lanthana (P$\bar{3}$m1), Sn$_\text{i}$ diffusion, hexagonal, net charge 0
functional: r²SCAN
migration barrier (within the (0 0 1) plane): 0.61 eV
upper bound on the migration barrier (in all three dimensions): 1.79 eV

PtTe (P63/mmc), compare: structure
functional: GGA-PBEsol
volume in PBEsol: 21.40 Å³ per atom
formation energy in PBEsol: -0.207 eV per atom
measured: volume = 19.93 Å³/atom (diffraction)

Ir$_{6}$MoRh (P$\bar{6}$m2)
functional: r²SCAN
remark: metallic, and in good metals electrons carry most of the heat
bulk over shear modulus: 2.20
longitudinal sound speed: 5.40 km/s
transverse sound speed: 2.87 km/s
mean sound speed: 3.21 km/s
Debye temperature: 394 K
minimum lattice thermal conductivity: 1.1 W/(m K)

vanadium(V) oxide (Cmcm), Va$_\text{O}$ center
functional: HSE06
remark: further charges may be stable; From another starting structure this defect rearranged the whole cell, so a lower form exists, its energies are upper limits, and its levels may be wrong
transition level above valence band (+2/+1): 2.76 eV
transition level below conduction band (+2/+1): 0.94 eV
transition level above valence band (+1/0): 3.60 eV
transition level below conduction band (+1/0): 0.10 eV

NiBi (Cmcm), (100) surface, 3.7 Å film
functional: HSE03+SOC
computed band gap: 0.00 eV
measured: bulk NiBi (B8_1, P63/mmc): band gap = 0 eV (a metal, no gap)

FeB-type zirconium monogermanide
functional: r²SCAN
density: 7.238 g/cm³
mean distance to the nearest neighbour: 2.700 Å
lattice constant a: 7.097 Å
lattice constant b: 3.920 Å
lattice constant c: 5.405 Å
mean distance from Ge to its 9 nearest neighbours: 2.796 Å

Cl$_{6}$KV (F$\bar{4}$3m), under uniaxial strain of +2% in the [111] direction, other dimensions fixed
functional: GGA-PBEsol
energy relative to the unstrained cell: 0.214 meV/atom
uniaxial stress, positive in tension: 0.268 GPa

Ni4PdAu (F-43m)
functional: r²SCAN
volume: 12.4 Å³/atom